First-principles data

Pt3In2Si [Cmcm] was studied in r2SCAN, where its shear modulus equals 52.3 GPa, its tensile modulus equals 141 GPa, its Poisson's ratio equals 0.35, its density ρ equals 12.7 g/cm3, its inverse volume compressibility equals 152 GPa and its universal anisotropy index A^U equals 1.5. Within r2SCAN, Pd6CuTe [C2/m] is found to have a shear modulus of 38 GPa and a tensile modulus of 105 GPa. Within r2SCAN, C2 Ga1 Ge1 Nb4 [No. 187] is found to have a shear modulus of 99.0 GPa, a tensile modulus of 254 GPa, a Poisson's ratio of 0.28, a density ρ of 7.75 g/cm3, an inverse volume compressibility of 195 GPa and a universal anisotropy index A^U of 0.96. Within r2SCAN, Pd9 Ti2 Zn1 [No. 123] is found to have a shear modulus of 68.9 GPa, a tensile modulus of 184 GPa, a Poisson's ratio of 0.33, a density ρ of 10.5 g/cm3, an inverse volume compressibility of 183 GPa and a universal anisotropy index A^U of 1.2. Within r2SCAN, Ir1 Ni4 Rh3 [No. 12] is found to have a shear modulus of 109 GPa, a tensile modulus of 283 GPa, a Poisson's ratio of 0.30, a density ρ of 12.2 g/cm3, an inverse volume compressibility of 234 GPa and a universal anisotropy index A^U of 0.48. Within r2SCAN, Al2 Ca1 S6 Si1 [No. 64] is found to have a shear modulus of 21 GPa and a tensile modulus of 52 GPa. Na2 O2 Pd1 [No. 71] was studied in r2SCAN, where its shear modulus equals 28 GPa and its tensile modulus equals 75 GPa. Within r2SCAN+rVV10, C14H24CuN2O10S4 [No. 2] is found to have a shear modulus of 5.7 GPa, a tensile modulus of 15.3 GPa, a Poisson's ratio of 0.35, a density ρ of 1.79 g/cm3, an inverse volume compressibility of 15.7 GPa and a universal anisotropy index A^U of 4.9. YTh3In2 [Fmm2] was studied in r2SCAN, where its shear modulus equals 23 GPa and its tensile modulus equals 62 GPa. Au1 Co2 Nb2 [No. 127] was studied in r2SCAN, where its shear modulus equals 92.7 GPa, its tensile modulus equals 240 GPa, its Poisson's ratio equals 0.29, its density ρ equals 11.3 g/cm3, its inverse volume compressibility equals 193 GPa and its universal anisotropy index A^U equals 0.06. Within r2SCAN, Ca1 Co1 Zn3 [No. 63] is found to have a shear modulus of 27.1 GPa, a tensile modulus of 71.9 GPa, a Poisson's ratio of 0.33, a density ρ of 5.78 g/cm3, an inverse volume compressibility of 66.6 GPa and a universal anisotropy index A^U of 1.3. Si3 Sr2 Zn6 [No. 189] was studied in r2SCAN, where its shear modulus equals 49.3 GPa, its tensile modulus equals 119 GPa, its Poisson's ratio equals 0.21, its density ρ equals 5.13 g/cm3, its inverse volume compressibility equals 67.8 GPa and its universal anisotropy index A^U equals 0.12. Ni2 Sn4 Y3 [No. 12] was studied in r2SCAN, where its shear modulus equals 42.2 GPa, its tensile modulus equals 108 GPa, its Poisson's ratio equals 0.28, its density ρ equals 7.01 g/cm3, its inverse volume compressibility equals 82.2 GPa and its universal anisotropy index A^U equals 1.1. Ca7 O32 Rh1 Sr24 [No. 6] was studied in r2SCAN, where its shear modulus equals 60 GPa and its tensile modulus equals 148 GPa. Within r2SCAN, ordered PdSn0.5Si0.5 [No. 11] is found to have a shear modulus of 41.5 GPa, a tensile modulus of 112 GPa, a Poisson's ratio of 0.35, a density ρ of 8.60 g/cm3, an inverse volume compressibility of 120 GPa and a universal anisotropy index A^U of 2.4. As measured, YTiO3 (Pnma) has a bulk modulus of 163 GPa (orthorhombic perovskite (GdFeO3 type), 295 K, synchrotron powder XRD in diamond-anvil cell). Within r2SCAN+U, perovskite YTiO3 [Pnma] is found to have a shear modulus of 76.4 GPa, a tensile modulus of 202 GPa, a Poisson's ratio of 0.32, a density ρ of 5.28 g/cm3, an inverse volume compressibility of 185 GPa and a universal anisotropy index A^U of 0.17.